Simulation summary

r2SCAN run on Ba2Pd4BiAs3 (No. 115) finished: atomic volume = 22.4 Å³ per atom
r2SCAN run on AuCrS2 (R-3m) finished: Au–S nearest-neighbor distance = 2.30 Å, Cr–S nearest-neighbor distance = 2.40 Å
r2SCAN with HSE06 band edges run on Pb3GeO5 (No. 4), carbon incorporated on the oxygen sublattice, Wyckoff position 2a (0.2, 0.54, 0.4) finished: E(2+/4+) - E_VBM = 0.55 eV, E_CBM - E(2+/4+) = 2.75 eV, E(2-/-) - E_VBM = 2.12 eV, E_CBM - E(2-/-) = 1.19 eV
r2SCAN+rVV10 with HSE06 band edges run on R-3c NdAlO3(11-20) on F-43m InP(110) (remark: 4f levels left out) finished: valence-band offset (NdAlO3 minus InP) = -2.72 eV, conduction-band offset (NdAlO3 minus InP) = 1.57 eV
r2SCAN+rVV10 run on Fm-3m HfO2(110), distorted by relaxation, on P63/mmc Ti(0001) (remark: this method missed its lab check) finished: bulk-crystal DC dielectric constant of the film material in the thickness direction = 31.9, optical permittivity ε_opt of the film material (bulk crystal, along the film normal) = 4.93
r2SCAN run on Zr2Ta3W (R-3m) finished: main component V_zz of the EFG tensor at Zr = 3.56 ×10²¹ V/m², η_Q(Zr) = 0.00, magnitude of C_Q(Zr) = 15.2 MHz, highest nuclear quadrupole resonance frequency of zirconium = 4.55 MHz, main component V_zz of the EFG tensor at Ta = 8.23 ×10²¹ V/m², η_Q(Ta) = 0.37
r2SCAN run on Ba2Au3ZnSn4 (No. 115) finished: magnitude of C_Q(Zn) = 9.45 MHz, highest nuclear quadrupole resonance frequency of zinc = 2.84 MHz
HSE06 run on CsPb(CO3)F (No. 187) finished: calculated energy band gap = 4.71 eV; vs expt.: band gap = 4.1 eV (experimental value quoted from Tran et al. 2014)